Calculated properties

compound  symmetry  system  functional  remark  result  measured
C16H8F6  C2/c  -  r2SCAN+rVV10  -  minimum C–H interatomic distance 1.08 Å; minimum C–F interatomic distance 1.33 Å; C–C nearest-neighbor distance 1.37 Å  -
GaCo2Y3  P4/mmm  -0.75% (001) biaxial strain  SevenNet-l3i5 (machine-learned potential)  -  cell volume per atom 20.1 A^3/atom  -
AgAl3As2Se2  P-4m2  holes  r2SCAN+SOC  -  thermoelectric power at 600 K and a carrier density of 1e+18 cm⁻³ 712 μV K⁻¹; thermoelectric power at 600 K and a carrier density of 1e+19 cm⁻³ 514 μV K⁻¹; thermoelectric power at 600 K and a carrier density of 1e+20 cm⁻³ 320 μV K⁻¹; thermoelectric power at 600 K and a carrier density of 1e+21 cm⁻³ 142 μV K⁻¹  -
hübnerite (manganese tungsten oxide)  -  -  r2SCAN+U  -  incompressibility 139 GPa  bulk modulus 131 GPa (single crystal, high-pressure single-crystal diffraction of Macavei and Schulz)
C2H7CoO8P  P2_1/c  -  r2SCAN+U+rVV10  -  net magnetization 0.00 μB/atom  -
RhMoO4  I41md  -  r2SCAN+U  -  conduction-band effective mass parallel to the ab plane 1.2 m₀; conduction-band effective mass along c 6.9 m₀  -
ZnZr5As3  P6_3/mcm  -  DFT (r2SCAN)  -  cell volume per atom 18.5 A^3/atom  -
monoclinic diarsenic triselenide  P2_1/c  V_{As} center, 4e site (0.11, 0.18, 0.49)  r2SCAN+rVV10 with HSE06 band edges  further charges may be stable  E(1+/1-) - E_VBM 0.81 eV; E_CBM - E(1+/1-) 1.19 eV; E(1-/3-) - E_VBM 1.56 eV; E_CBM - E(1-/3-) 0.44 eV  -
KAs4O6Br  P6/mmm  Br_{i}^0 center, 36-atom host supercell, chemical potentials taken from the elemental phases  BLYP+D3  doubtful: it includes the strain energy of another functional's geometry  defect formation enthalpy ΔHf 2.21 eV  -
foordite (tin niobate)  -  Cl_{O} center, Wyckoff position 8f (0.07, 0.08, 0.59)  r2SCAN with HSE06 band edges  further charges may be stable  no. of unpaired electrons for defect charge +1 0.00; no. of unpaired electrons for defect charge 0 1  -
BaMo3O10  P21/c  Ta on Mo's site, site 4e at 0.33 0.65 0.63, in the growth that favours it most  r2SCAN with HSE06 band edges  further charges may be stable  ΔHf (EF = E_VBM + Eg/2) 1.68 eV  -
ordered Hf0.25Zr0.75  Pmm2  -  DFT (r2SCAN)  -  worst-axis ρ0λ 16.9 ×10⁻¹⁶ Ω m²  -